Formula & Symmetry & System & Theory & Remark & Result & experiment \\
\hline
trigonal K$_2$Pb$_2$Ge$_2$O$_7$ & P$\bar{3}$, trigonal & holes & HSE06 + SOC & - & Seebeck coefficient at 900 K and a carrier concentration of 1e+18 cm⁻³ 776 uV/K; Seebeck coefficient at 900 K and a carrier concentration of 1e+19 cm⁻³ 577 uV/K; Seebeck coefficient at 900 K and a carrier concentration of 1e+20 cm⁻³ 379 uV/K; Seebeck coefficient at 900 K and a carrier concentration of 1e+21 cm⁻³ 181 uV/K & - \\
Ca(001)/NaCl(110) (rock salt structure) interface & - & - & r2SCAN+rVV10 with HSE06 band edges & - & n-type SBH 1.16 eV & - \\
tetragonal W$_5$Si$_3$(110) on orthorhombic K$_2$PtS$_2$(001) & - & - & r2SCAN+rVV10 with HSE06 band edges & this method failed a lab check: a barrier's change between two metals on one substrate & n-type SBH 0.52 eV; p-type SBH 1.89 eV & - \\
monoclinic LaPt$_3$Si$_2$ & C2/m, monoclinic & - & r²SCAN & - & Pt–Si nearest-neighbor distance 2.40 Å; La–Pt nearest-neighbor distance 3.12 Å & - \\
211 MAX phase Ta$_2$AlC & - & absolute temperature 600 K & r²SCAN & metallic, and in good metals electrons carry most of the heat; by r2SCAN, their part is 55 W/(m K) at 300 K; the lattice part leaves out scattering by electrons, so may be too high & phonon thermal conductivity 18 W/(m K); isotopically pure lattice thermal conductivity 18 W/(m K); polycrystalline lattice thermal conductivity (100 nm grain size) 11 W/(m K); phononic thermal diffusivity 6.5 mm²/s; isochoric heat capacity Cv 2.73 MJ/(m³ K); C$_v$-weighted anharmonic phonon linewidth as % of frequency 1.0 & - \\
Ta11Ru & Immm & - & r²SCAN & - & shear modulus of elasticity 70.9 GPa; Young's modulus 191 GPa; Poisson's ratio σ 0.35; density 16.5 g cm⁻³; bulk modulus B 213 GPa; universal anisotropy index (5G_V/G$_R$ + K$_V$/K$_R$ − 6) 0.02 & - \\
rhombohedral Pt$_2$NiCuAl$_2$ & R3m, rhombohedral & [1$\bar{1}$00]–[11$\bar{2}$0] shear strain: +6.75% & r²SCAN & - & electronic density of states near the Fermi level (within about 0.2 eV) 0.473 states/eV per atom; strain energy per atom 1.342 meV/atom; stress in shear 0.413 GPa & - \\
monoclinic CoSeCl & C2/m, monoclinic & - & HSE06 & - & calculated lowest direct bandgap 2.433 eV & - \\
hexagonal Ti$_6$Si$_2$P & P$\bar{6}$2m, hexagonal & - & r²SCAN & - & average volume of titanium atoms by Bader partitioning 11.7 Å3; average volume of silicon atoms by Bader partitioning 23.3 Å3; average volume of phosphorus atoms by Bader partitioning 21.1 Å3 & - \\
NaAlSe2 & I-42d & -1.6% uniaxial strain along [110] & r²SCAN & - & cell volume per atom 26.1 Å³ per atom & unstrained NaAlSe2 (C2/c): volume = 24.88 Å³/atom (diffraction) \\
orthorhombic ZrSnSeS$_3$ & Pmn2$_1$, orthorhombic & - & r2SCAN+rVV10 shifted to the HSE06 gap & - & refractive index along the a axis at 589 nm 3.63; refractive index along the b axis at 589 nm 3.51; n (E ∥ c, λ = 589 nm) 2.86 & - \\
tetragonal GaSnBi & I4mm, tetragonal & - & r2SCAN+rVV10, for the best-conducting or the mean polarisation & - & lowest plasmon energy ħω_p (highest-conductivity or averaged polarization) 13.52 eV & - \\